We ran r2SCAN with HSE06 band edges on a Ga<sub>i</sub> center in Ga2 P4 Sr3 in C2/c, no. 15 (remark: further charges may be stable) and found that its ZPL (e⁻ capture at q = +3) is 1.24 eV, its lattice relaxation energy for electron capture by the +3 charge state is 0.28 eV, its mean phonon energy E<sub>ph</sub> for capture of an electron by the +3 charge state is 26 meV, its lower bound on the electron–phonon coupling strength (Huang–Rhys S) for electron capture at defect charge +3 is 11.0, its classical NMP barrier (e⁻ capture, initial charge state +3) is 0.82 eV and its vertical emission energy for radiative electron capture by the +3 state is 0.96 eV. When Na<sub>2</sub>HPO<sub>3</sub>·5H<sub>2</sub>O in Pmn2<sub>1</sub>, no. 31 is calculated with r2SCAN+rVV10, the energy above the convex hull is 10 meV/atom, the crystal binding energy relative to isolated atoms is 3.85 eV atom⁻¹ and the crystallographic density D<sub>x</sub> is 1.77 g/cm^3. Experiment gives InAs (P63mc) a highest zone-centre phonon of 217.2 cm⁻¹ (nanostructure, 78 K, Raman scattering). We ran LDA on wurtzite InAs in P63mc (+2% uniaxial strain along [11-20]) (remark: without LO-TO splitting) and found that its maximum zone-center phonon frequency (no LO-TO splitting) is 214 cm-1. We ran r2SCAN on Ga4 Ir2 Sc1 Zr1 in Amm2, no. 38 and found that its Sc 3d contribution to N(E<sub>F</sub>) in states per eV per Sc atom is 0.77, its Zr 4d contribution to N(E<sub>F</sub>) in states per eV per Zr atom is 0.97, its Ir 5d contribution to N(E<sub>F</sub>) in states per eV per Ir atom is 0.49, its Ga 4s contribution to N(E<sub>F</sub>) in states per eV per Ga atom is 0.027 and its Ga 4p contribution to N(E<sub>F</sub>) in states per eV per Ga atom is 0.30. When CsRbAuBr in F-43m (on the lattice of CsRbAuI) is calculated with HSE06, the calculated direct band gap is 3.820 eV. When O7 Rb1 Sb1 Zn4 in P6<sub>3</sub>mc, no. 186 is calculated with r2SCAN, the cell volume per atom is 12.6 Å³/atom. When C20H36I2N4NiO2 in P-1 is calculated with r2SCAN+rVV10, the Pugh's ductility index (B/G) is 2.07, the longitudinal wave speed c<sub>L</sub> is 3.20 km s⁻¹, the shear sound velocity is 1.73 km s⁻¹, the v<sub>m</sub> is 1.93 km s⁻¹, the Debye temperature is 274 K and the minimum lattice thermal conductivity is 0.84 W/mK. When double perovskite Sr<sub>2</sub>DySbO<sub>6</sub> is calculated with HSE06 (remark: 4f levels left out), the calculated lowest direct bandgap is 5.79 eV, the calculated E<sub>g</sub> (with SOC) is 5.70 eV and the calculated lowest direct energy gap with spin–orbit effects is 5.79 eV.